Simulation summary

formula	symmetry	case	theory	remark	calculated minimum direct energy gap [eV]	observed
zinc blende ZnS	F-43m	at 2.5 GPa	GW (G0W0 from PBE)	-	3.530	ZnS (cubic, F-43m) at ambient pressure: band gap = 3.68 eV (298 K)
trigonal Cd6SSe5	P3m1	+3.38% shear strain between [0001] and [11-20]	GLLB-SC	-	1.394	-
zinc-blende GaP	F-43m	-	HSE06@PBE	-	2.784	smallest direct gap = 2.74 eV (gap at the Γ point)
tetragonal Ca3BN3	P4/mmm	-	GGA-PBEsol	-	0.512	-
wurtzite ZnSe	P63mc	at 0.5 GPa	mBJ	-	2.947	ZnSe (wurtzite, P63mc) at ambient pressure: band gap = 2.8 eV (0 K, direct)
sphalerite-type CdTe	-	-1.5% biaxial strain in the (110) plane	GW (G0W0 from PBEsol)	-	1.304	unstrained CdTe (cubic, F-43m): band gap = 1.45 eV
cubic BP	-	-1% uniaxial strain along [111]	GGA-PBEsol	-	3.263	BP (F-43m): smallest direct gap = 4.25 eV (film, photo- and electroreflectance)
c-BN	-	-	HSE06@PBE	-	10.57	BN (hexagonal layered, P63/mmc): smallest direct gap = 6.36 eV (film, 300 K, photocurrent excitation spectroscopy)
tetragonal ordered Sc0.5Al0.5N	P-4m2	-2.4% biaxial strain in the (001) plane, other dimensions held	GW (G0W0 from PBE)	doubtful: the pseudopotential, basis or grid may have caused an error	4.307	-
sellaite (MgF2)	-	-2% uniaxial strain along [001]	PBEsol+D3	-	6.795	unstrained MgF2 (P42/mnm): band gap = 12.4 eV (reflectance)
ScYAlN3	P3m1	-	GW (G0W0 from PBEsol)	-	2.346	-
Cd2ZnSe3	I-4m2	-	PBE0@PBE	-	2.327	Cd2ZnSe3 (alloy, P63mc): band gap = 1.99 eV (295 K, photoluminescence)